{"formula": "hexagonal CaRh3SnSi", "sg": "P-6m2", "xc": "DFT-r2SCAN", "E above hull [meV/atom]": 73, "cohesive energy [eV per atom]": 5.12, "electronic DOS g(EF) [per eV per atom]": 0.31, "unenhanced Sommerfeld coefficient γ [mJ/(mol K²)]": 4.32, "ρ_calc [g/cm³]": 7.59, "SOC-corrected formation energy [eV per atom]": -0.725}
{"formula": "orthorhombic Y3Mn4Ge4", "sg": "Immm", "xc": "DFT-r2SCAN", "E above hull [meV/atom]": 0.0, "cohesive energy [eV per atom]": 4.37, "electronic DOS g(EF) [per eV per atom]": 0.55, "unenhanced Sommerfeld coefficient γ [mJ/(mol K²)]": 14.4, "ρ_calc [g/cm³]": 6.19}
{"formula": "orthorhombic Zr2CoIr", "sg": "Amm2", "xc": "DFT-r2SCAN", "E above hull [meV/atom]": 84, "cohesive energy [eV per atom]": 6.37, "electronic DOS g(EF) [per eV per atom]": 0.70, "unenhanced Sommerfeld coefficient γ [mJ/(mol K²)]": 6.56, "ρ_calc [g/cm³]": 10.25, "SOC-corrected formation energy [eV per atom]": -0.562}
{"formula": "PdRhVS4", "sg": "Imma", "xc": "DFT-r2SCAN", "E above hull [meV/atom]": 87, "cohesive energy [eV per atom]": 4.43, "electronic DOS g(EF) [per eV per atom]": 0.69, "unenhanced Sommerfeld coefficient γ [mJ/(mol K²)]": 11.41, "ρ_calc [g/cm³]": 5.26}
{"formula": "Rh7B3", "sg": "P63mc", "xc": "DFT-r2SCAN", "E above hull [meV/atom]": 19, "cohesive energy [eV per atom]": 5.93, "electronic DOS g(EF) [per eV per atom]": 0.96, "unenhanced Sommerfeld coefficient γ [mJ/(mol K²)]": 22.6, "ρ_calc [g/cm³]": 10.78, "experimental value": "density 10.823 g/cm³ (X-ray)"}
{"formula": "cubic K2NaMgF6", "sg": "Fm-3m", "xc": "DFT-r2SCAN", "E above hull [meV/atom]": 64, "cohesive energy [eV per atom]": 3.91, "electronic DOS g(EF) [per eV per atom]": 0.81, "unenhanced Sommerfeld coefficient γ [mJ/(mol K²)]": 19.1, "ρ_calc [g/cm³]": 2.78}
{"formula": "rhombohedral TbNi12B6", "sg": "R-3m", "xc": "DFT-r2SCAN", "E above hull [meV/atom]": 0.0, "electronic DOS g(EF) [per eV per atom]": 0.47, "unenhanced Sommerfeld coefficient γ [mJ/(mol K²)]": 21.1, "ρ_calc [g/cm³]": 8.23}
{"formula": "hexagonal TlBi2", "sg": "P6/mmm", "xc": "r2SCAN+rVV10", "E above hull [meV/atom]": 18, "cohesive energy [eV per atom]": 2.48, "electronic DOS g(EF) [per eV per atom]": 0.46, "unenhanced Sommerfeld coefficient γ [mJ/(mol K²)]": 3.21, "ρ_calc [g/cm³]": 11.03, "SOC-corrected formation energy [eV per atom]": 0.011, "experimental value": "Sommerfeld coefficient 8.64 mJ/(mol K²) (below 4 K, by relaxation calorimetry, on a polycrystal)"}
{"formula": "orthorhombic Nb3VB7", "sg": "Cmcm", "xc": "DFT-r2SCAN", "E above hull [meV/atom]": 31, "cohesive energy [eV per atom]": 6.88, "electronic DOS g(EF) [per eV per atom]": 0.24, "unenhanced Sommerfeld coefficient γ [mJ/(mol K²)]": 6.3, "ρ_calc [g/cm³]": 6.56}
{"formula": "trigonal La14Co3Pt6", "sg": "P3m1", "xc": "DFT-r2SCAN", "E above hull [meV/atom]": 56, "cohesive energy [eV per atom]": 5.17, "electronic DOS g(EF) [per eV per atom]": 0.93, "unenhanced Sommerfeld coefficient γ [mJ/(mol K²)]": 50.6, "ρ_calc [g/cm³]": 8.56, "SOC-corrected formation energy [eV per atom]": -0.664}
{"formula": "orthorhombic BaAgSi2", "sg": "Cmcm", "xc": "DFT-r2SCAN", "E above hull [meV/atom]": 69, "cohesive energy [eV per atom]": 3.88, "electronic DOS g(EF) [per eV per atom]": 0.34, "unenhanced Sommerfeld coefficient γ [mJ/(mol K²)]": 3.24, "ρ_calc [g/cm³]": 5.36}
{"formula": "cubic TiMnFeSi", "sg": "F-43m", "xc": "DFT-r2SCAN", "E above hull [meV/atom]": 101, "cohesive energy [eV per atom]": 4.72, "electronic DOS g(EF) [per eV per atom]": 0.73, "unenhanced Sommerfeld coefficient γ [mJ/(mol K²)]": 6.92, "ρ_calc [g/cm³]": 6.72}
{"formula": "tetragonal CeCu2Ge2", "sg": "I4/mmm", "xc": "DFT-r2SCAN", "E above hull [meV/atom]": 0.0, "cohesive energy [eV per atom]": 4.47, "electronic DOS g(EF) [per eV per atom]": 0.31, "unenhanced Sommerfeld coefficient γ [mJ/(mol K²)]": 3.70, "ρ_calc [g/cm³]": 7.80, "experimental value": "Sommerfeld coefficient 100 mJ/(mol K²) (in the antiferromagnetic state, towards 0 K)"}
{"formula": "monoclinic Y5In", "sg": "Cm", "xc": "DFT-r2SCAN", "E above hull [meV/atom]": 64, "cohesive energy [eV per atom]": 4.02, "electronic DOS g(EF) [per eV per atom]": 0.64, "unenhanced Sommerfeld coefficient γ [mJ/(mol K²)]": 9.00, "ρ_calc [g/cm³]": 4.99}
{"formula": "monoclinic Mo3Rh6Pt", "sg": "P21/m", "xc": "DFT-r2SCAN", "E above hull [meV/atom]": 46, "cohesive energy [eV per atom]": 5.75, "electronic DOS g(EF) [per eV per atom]": 0.83, "unenhanced Sommerfeld coefficient γ [mJ/(mol K²)]": 19.6, "ρ_calc [g/cm³]": 12.8, "SOC-corrected formation energy [eV per atom]": -0.230}
{"formula": "orthorhombic Sc3AuGa3", "sg": "Imm2", "xc": "DFT-r2SCAN", "E above hull [meV/atom]": 48, "cohesive energy [eV per atom]": 4.12, "electronic DOS g(EF) [per eV per atom]": 0.55, "unenhanced Sommerfeld coefficient γ [mJ/(mol K²)]": 9.03, "ρ_calc [g/cm³]": 6.76, "SOC-corrected formation energy [eV per atom]": -0.700}
{"formula": "monoclinic Cr4MnGa", "sg": "C2/m", "xc": "DFT-r2SCAN", "E above hull [meV/atom]": 51, "cohesive energy [eV per atom]": 3.36, "electronic DOS g(EF) [per eV per atom]": 0.74, "unenhanced Sommerfeld coefficient γ [mJ/(mol K²)]": 10.38, "ρ_calc [g/cm³]": 6.79}
{"formula": "tetragonal Ti4CrTc5", "sg": "P4/mmm", "xc": "DFT-r2SCAN", "E above hull [meV/atom]": 52, "cohesive energy [eV per atom]": 5.77, "electronic DOS g(EF) [per eV per atom]": 0.76, "unenhanced Sommerfeld coefficient γ [mJ/(mol K²)]": 17.9, "ρ_calc [g/cm³]": 8.46}
{"formula": "rhombohedral Ti3NbS6", "sg": "R-3", "xc": "DFT-r2SCAN", "E above hull [meV/atom]": 87, "cohesive energy [eV per atom]": 5.32, "electronic DOS g(EF) [per eV per atom]": 0.49, "unenhanced Sommerfeld coefficient γ [mJ/(mol K²)]": 11.7, "ρ_calc [g/cm³]": 3.93}
{"formula": "tetragonal V4Ru5Ga", "sg": "P4/mmm", "xc": "DFT-r2SCAN", "E above hull [meV/atom]": 35, "cohesive energy [eV per atom]": 5.68, "electronic DOS g(EF) [per eV per atom]": 0.81, "unenhanced Sommerfeld coefficient γ [mJ/(mol K²)]": 19.0, "ρ_calc [g/cm³]": 9.65}
{"formula": "CsRb2PuI8", "sg": "P2/m", "xc": "r2SCAN+U", "E above hull [meV/atom]": 46, "electronic DOS g(EF) [per eV per atom]": 0.29, "unenhanced Sommerfeld coefficient γ [mJ/(mol K²)]": 8.0, "ρ_calc [g/cm³]": 4.71, "N(EF) with SOC [per eV per atom]": 0.31}
{"formula": "trigonal Ta3C2", "sg": "P-3m1", "xc": "DFT-r2SCAN", "E above hull [meV/atom]": 99, "cohesive energy [eV per atom]": 8.43, "electronic DOS g(EF) [per eV per atom]": 0.48, "unenhanced Sommerfeld coefficient γ [mJ/(mol K²)]": 5.60, "ρ_calc [g/cm³]": 14.7, "SOC-corrected formation energy [eV per atom]": -0.616}
{"formula": "monoclinic Mg3PtSn", "sg": "C2/m", "xc": "DFT-r2SCAN", "E above hull [meV/atom]": 81, "cohesive energy [eV per atom]": 3.28, "electronic DOS g(EF) [per eV per atom]": 0.32, "unenhanced Sommerfeld coefficient γ [mJ/(mol K²)]": 3.75, "ρ_calc [g/cm³]": 6.18, "SOC-corrected formation energy [eV per atom]": -0.450}
{"formula": "LaAsTe", "sg": "P4/nmm", "xc": "r2SCAN+rVV10", "E above hull [meV/atom]": 89, "cohesive energy [eV per atom]": 4.70, "electronic DOS g(EF) [per eV per atom]": 0.28, "unenhanced Sommerfeld coefficient γ [mJ/(mol K²)]": 1.98, "ρ_calc [g/cm³]": 6.70, "SOC-corrected formation energy [eV per atom]": -1.436}
{"formula": "hexagonal Hf3NiGa2Al3", "sg": "P-62m", "xc": "DFT-r2SCAN", "E above hull [meV/atom]": 8, "cohesive energy [eV per atom]": 5.07, "electronic DOS g(EF) [per eV per atom]": 0.62, "unenhanced Sommerfeld coefficient γ [mJ/(mol K²)]": 13.23, "ρ_calc [g/cm³]": 9.12, "SOC-corrected formation energy [eV per atom]": -0.606}
{"formula": "monoclinic Ti6WAl3", "sg": "P21/m", "xc": "DFT-r2SCAN", "E above hull [meV/atom]": 28, "cohesive energy [eV per atom]": 4.98, "electronic DOS g(EF) [per eV per atom]": 0.62, "unenhanced Sommerfeld coefficient γ [mJ/(mol K²)]": 14.6, "ρ_calc [g/cm³]": 5.59, "SOC-corrected formation energy [eV per atom]": -0.292}
{"formula": "orthorhombic Sr2AuGe3", "sg": "Fmmm", "xc": "DFT-r2SCAN", "E above hull [meV/atom]": 0.0, "cohesive energy [eV per atom]": 3.83, "electronic DOS g(EF) [per eV per atom]": 0.13, "unenhanced Sommerfeld coefficient γ [mJ/(mol K²)]": 1.86, "ρ_calc [g/cm³]": 6.52, "SOC-corrected formation energy [eV per atom]": -0.730}
{"formula": "α-FeSi2", "xc": "DFT-r2SCAN", "E above hull [meV/atom]": 71, "cohesive energy [eV per atom]": 4.88, "electronic DOS g(EF) [per eV per atom]": 0.30, "unenhanced Sommerfeld coefficient γ [mJ/(mol K²)]": 2.13, "ρ_calc [g/cm³]": 5.06, "experimental value": "density 4.99 g/cm³ (ferdisilicite (tetragonal))"}
{"formula": "tetragonal MgGa2Al", "sg": "P4/mmm", "xc": "DFT-r2SCAN", "E above hull [meV/atom]": 87, "cohesive energy [eV per atom]": 2.77, "electronic DOS g(EF) [per eV per atom]": 0.34, "unenhanced Sommerfeld coefficient γ [mJ/(mol K²)]": 3.20, "ρ_calc [g/cm³]": 4.54}
{"formula": "tetragonal Ti5CuGa4", "sg": "P4/mmm", "xc": "DFT-r2SCAN", "E above hull [meV/atom]": 31, "cohesive energy [eV per atom]": 4.31, "electronic DOS g(EF) [per eV per atom]": 0.49, "unenhanced Sommerfeld coefficient γ [mJ/(mol K²)]": 11.7, "ρ_calc [g/cm³]": 6.35}
{"formula": "VPd2Pt3", "sg": "P21/m", "xc": "DFT-r2SCAN", "E above hull [meV/atom]": 14, "cohesive energy [eV per atom]": 5.33, "electronic DOS g(EF) [per eV per atom]": 0.88, "unenhanced Sommerfeld coefficient γ [mJ/(mol K²)]": 12.42, "ρ_calc [g/cm³]": 15.92, "SOC-corrected formation energy [eV per atom]": -0.335}
{"formula": "orthorhombic Eu2PdGe", "sg": "Amm2", "xc": "DFT-r2SCAN", "E above hull [meV/atom]": 41, "cohesive energy [eV per atom]": 3.82, "electronic DOS g(EF) [per eV per atom]": 0.79, "unenhanced Sommerfeld coefficient γ [mJ/(mol K²)]": 7.40, "ρ_calc [g/cm³]": 7.67}